DFT results

Task: estimate the PET-OMat-S (machine-learned potential) result for Y₃Ga₂Al₂N₇ [R3m, #160] (remark: without LO-TO splitting).
Answer: top optical phonon 659 cm⁻¹

Q: What does PBEsol+SOC give for V₂MoFe [F4̄3m, #216]?
A: The density of states within about 0.2 eV of the Fermi level is 0.964 states/eV per atom, the largest spin moment on one atom is 1.006 μB and the largest orbital moment on one atom, in size is 0.027 μB.

Q: What does HSE06 + SOC give for hole carriers in MgGaAlTe₃Se [P1, #1]?
A: The Seebeck coefficient at 600 K (doping 1e+18 per cm³) is 630 μV/K, the Seebeck coefficient at 600 K (doping 1e+19 per cm³) is 434 μV/K, the Seebeck coefficient at 600 K (doping 1e+20 per cm³) is 253 μV/K and the Seebeck coefficient at 600 K (doping 1e+21 per cm³) is 112 μV/K.

Task: estimate the r²SCAN+rVV10 result for cubic SrTiO₃ (110) grown on cubic CaF₂ (110).
Answer: work of separation 0.94 J/m², shortest distance across 2.25 Å and interface dipole 1.68 eV

Q: What does r2SCAN give for U2Ni2In [P4/mbm]?
A: The shear modulus is 36.1 GPa, the Young's modulus is 96.9 GPa, the Poisson ratio is 0.34, the density is 11.9 g/cm³, the hydrostatic bulk modulus is 103 GPa and the universal anisotropy index is 1.0.

Task: estimate the r2SCAN result for CdZnS2 [Pmc21].
Answer: mean electron mass 0.19 electron masses

Q: What does r2SCAN give for ZrCoIn [P6̄2m, #189]?
A: The permittivity at 633 nm (ε1) is 9.5 and the permittivity at 633 nm (ε2) is 27.

Q: What does r2SCAN give for CaPtGa₃ [I4mm, #107]?
A: The energy of formation is -0.7 eV per atom.

Task: estimate the r²SCAN+rVV10 result for glassy Hf₀.₆₄Sc₀.₂₈Al₀.₀₈O₁.₂₇₉N₀.₃₆₁ (remark: a learned potential made the glass; this method failed its lab check; its conductivities tend to be low).
Answer: Allen-Feldman thermal conductivity (600 K) 0.971 W/(m K)

Task: estimate the r2SCAN result for Mg₃Rh₂Zn₄ [C2/m, #12].
Answer: shear modulus 38.7 GPa, Young's modulus 103 GPa, Poisson ratio 0.33, density 6.71 g/cm³, hydrostatic bulk modulus 102 GPa and universal anisotropy index 4.4

Task: estimate the r²SCAN+rVV10 result for BeI2 [I41/acd] (at 600 K).
Answer: median free path (heat carriers) 12 nm, median speed (heat carriers) 1.4 km/s and median lifetime (heat carriers) 8.1 ps

Task: estimate the r²SCAN + SOC result for barium trisulfide [P2₁2₁2, #18].
Answer: r2SCAN gap with the coupling 1.27 eV
In experiments on BaS3 (P-421m), the band gap is 2.51 eV (nanostructure, diffuse reflectance).

Task: estimate the r²SCAN + SOC result for electron carriers in ordered Sc₀.₁₂₅Al₀.₈₇₅N [Cm, #8].
Answer: highest power factor over relaxation time (300 K) 5.1 ×10¹⁰ W/(m K² s), highest power factor over relaxation time (600 K) 16 ×10¹⁰ W/(m K² s) and highest power factor over relaxation time (900 K) 28 ×10¹⁰ W/(m K² s)

Q: What does HSE06 give for an indium monovacancy in BiInTe₂ [R3m, #160] (remark: The perfect crystal gains by a distortion that a defect or a carrier set off in another calculation, so it is probably unstable at 0 K, and these numbers are for the undistorted form)?
A: The transition level above valence band (0/-1) is 0.00 eV and the transition level below conduction band (0/-1) is 0.15 eV.

Q: What does rMS-RPBEl give for KBaSeCl [P4/mmm]?
A: The mean electron mass is 0.51 electron masses.

Q: What does vdW-DF3-opt2 give for α-tin selenide [Pnma, #62]?
A: The elastic constant C33 is 40.0 GPa, the elastic constant C44 is 38.2 GPa and the elastic constant C66 is 14.8 GPa.

Task: estimate the r2SCAN result for Ta₂Pt₃Se₈ [Pbam, #55].
Answer: density 8.63 g/cm³, energy above competing phases -52 meV/atom and cohesive energy 4.83 eV/atom

Task: estimate the r²SCAN+rVV10 result for Na₂BaPuBr₈ [P2/m, #10].
Answer: effective density of valence states at 300 K 1.6e+20 per cm³, distance to the next valence band of its spin 0.52 eV and distance to the valence top of the other spin 0.01 eV

Task: estimate the r2SCAN result for Hf₃MoN₆ [Pnma, #62].
Answer: energy of formation -1.4 eV per atom

Q: What does HSE06 give for CsBiGeS₄ [P2₁/c, #14]?
A: The calculated least direct gap is 2.76 eV, the calculated band gap with spin-orbit coupling is 2.17 eV and the calculated least direct gap with spin-orbit coupling is 2.36 eV.
In the lab, CsBiGeS4 (monoclinic) shows a band gap of 2.28 eV.

Task: estimate the HSE06 result for CdSnN2 [Pna21].
Answer: net moment 0.0 μB per atom

Q: What does HSE06 give for RaCrN₂ [Cmce, #64]?
A: The calculated least direct gap is 0.59 eV.

Task: estimate the r2SCAN result for Ca₂CdTeO₆ [P2₁/c, #14].
Answer: electrons per atom (filled shells, Cd 4d) 9.9, band centre from the valence band top (filled shells, Cd 4d) -6.24 eV, electrons per atom (filled shells, Te 5s) 0.7, band centre from the valence band top (filled shells, Te 5s) -9.10 eV, electrons per atom (filled shells, Te 5p) 1.2 and band centre from the valence band top (filled shells, Te 5p) -4.89 eV

Task: estimate the r2SCAN result for Hf₄AuGaN₂ [P6̄m2, #187].
Answer: states at Fermi level with spin-orbit coupling 0.32 per eV per atom

Task: estimate the r2SCAN result for BaPdIn₃ [I4mm, #107].
Answer: states at the Fermi level 0.49 per eV per atom

Q: What does r²SCAN+rVV10 and r²SCAN give for Mg5TeSe4 [P3m1]?
A: The largest shear thickness coupling k2 is 6.5 %, the largest clamped film e31f is 0.40 C/m² and the largest harvesting figure is 2.4 GPa.

Task: estimate the r²SCAN+rVV10 result for Ge₂S₃F₂ [Pnma, #62].
Answer: density 3.18 g/cm³, energy above competing phases 22 meV/atom and cohesive energy 3.89 eV/atom

Task: estimate the r²SCAN+U result for SrInMoF₆ [P3̄1c, #163].
Answer: Curie temperature 0.69 K, mean field temperature 0.82 K, Curie Weiss temperature 0.82 K, magnon bandwidth 0.19 meV, spin wave stiffness 1.1 meV Å² and exchange stiffness 0.01 pJ/m

Q: What does strained cells' levels (r²SCAN, without spin-orbit coupling) give for Te₂Se [P2₁/c, #14] (temperature: 300, bands: hse06, carriers: holes, doping: 19)?
A: The holes' deformation potential is 1.8 eV.

Q: What does r2SCAN give for V₂CoIr₂CuAl₂ [P4̄m2, #115]?
A: The bulk modulus is 221 GPa.

Q: What does r²SCAN+U give for K2Ni2(SO4)3 [P213]?
A: The mean Bader charge (K) is 0.90 e, the mean Bader charge (Ni) is 1.50 e, the mean Bader charge (S) is 4.10 e and the mean Bader charge (O) is -1.42 e.

Q: What does r2SCAN give for cesium dihydrogen arsenate [Fdd2, #43]?
A: The largest clamped film e31f is 0.11 C/m² and the largest harvesting figure is 0.27 GPa.